C18H4F4N4O4 [#2]
functional: rVV10
remark: without LO-TO splitting
highest-frequency Γ mode without LO–TO splitting: 3135 1/cm

Sr6GeO8 [#225]
functional: r2SCAN
remark: without LO-TO splitting
highest-frequency Γ mode without LO–TO splitting: 494 1/cm

AlGeTe3 [#162], on the lattice of AlSiTe3
functional: optPBE-vdW
remark: without LO-TO splitting
highest-frequency Γ mode without LO–TO splitting: 284 1/cm

Li4Rh2La [#139]
functional: PBEsol
remark: without LO-TO splitting
highest-frequency Γ mode without LO–TO splitting: 466 1/cm

Fe2Sr2O5 [#57]
functional: r²SCAN+U
remark: without LO-TO splitting
highest-frequency Γ mode without LO–TO splitting: 705 1/cm
expt.: Fe2Sr2O5 (Ima2): highest zone-centre phonon 660 cm⁻¹ (Raman)

GaCa2GeN [#11]
functional: r2SCAN
remark: without LO-TO splitting
highest-frequency Γ mode without LO–TO splitting: 661 1/cm

NaTlBa2Br6 [R3]
functional: PBEsol
remark: without LO-TO splitting
highest-frequency Γ mode without LO–TO splitting: 133 1/cm

AlZn3Ba2 [#8]
functional: PET-MAD-S 1.6 (machine-learned potential)
remark: without LO-TO splitting
highest-frequency Γ mode without LO–TO splitting: 269 1/cm